{"compound": "ordered Ga0.5Al1.5O3", "space_group": "No. 2", "method": "G₀W₀@r2SCAN", "minimum direct gap from r²SCAN-based G₀W₀ [eV]": 7.26, "ΔE_g (direct minus fundamental, G0W0 from r²SCAN) [eV]": 0.19, "expt.": "Ga0.5Al1.5O3 (alloy, R-3c): band gap 7.88 eV (film, XPS energy-loss onset)"}